Simulation summary

When CuInSiTe₄ (space group I4̄) is calculated with HSE06, the calculated energy band gap is 1.9 eV.
We ran HSE06 on Cd(SO₂)₂(AsF₆)₂ (space group Fdd2) and found that its calculated energy band gap is 5.1 eV.
In experiments on Al0.5In0.5P (alloy, F-43m), the smallest direct gap is 2.69 eV (film, 5 K). We ran GW (G0W0@HSE06) on InAlP₂ (space group R3m) and found that its calculated energy band gap is 2.1 eV.
We ran HSE06 on PbPtF₆ (space group R3̄m) and found that its calculated energy band gap is 3.7 eV.
We ran r²SCANh on Ga₈P₄As₃Sb (space group P3m1) and found that its calculated energy band gap is 0.6 eV.
Measurements on BeSe (F-43m) at ambient pressure find a band gap of 4.0 eV. When B3 BeSe (P = 5 GPa) is calculated with HSE06, the calculated energy band gap is 3.4 eV.
We ran HISS on the CaMnSb₂(100) surface (space group P4/nmm) (8.6 Å thick layer) (remark: not the ground state) and found that its calculated energy band gap is 0.0 eV.
We ran GW (G0W0@r²SCAN) on Sb₂Te₅ (space group C2/m) and found that its calculated energy band gap is 0.7 eV.
When TiIrP (space group Pnma) is calculated with HSE06, the calculated energy band gap is 0.0 eV.
We ran LDA on Mn₈Ge (space group I4/mmm) (+0.8% biaxial strain parallel to (001)) and found that its calculated energy band gap is 0.0 eV.
We ran HSE06 on ErMoO₄Cl (space group C2/m) (remark: 4f levels left out) and found that its calculated energy band gap is 3.8 eV.
We ran r2SCAN on Y₃Rh₂IrIn₃ (space group P6̄2m) and found that its calculated energy band gap is 0.0 eV.
When Sn₃Ge₇ (space group I4̄m2) is calculated with r2SCAN, the calculated energy band gap is 0.0 eV.
When Ba₂AlTaO₆ (space group P4/mmm) is calculated with SCAN, the calculated energy band gap is 1.2 eV.
Measurements on unstrained AgAlS2 (I-42d) find a band gap of 3.13 eV (single crystal, room-temperature gap). When AgAlS2 (space group R-3m) (+1% biaxial strain in the (0001) plane) is calculated with DD-RSH-CAM, the calculated energy band gap is 3.0 eV.
We ran HSE06 on C₆H₉O₉P₃ (space group P1̄) and found that its calculated energy band gap is 5.0 eV.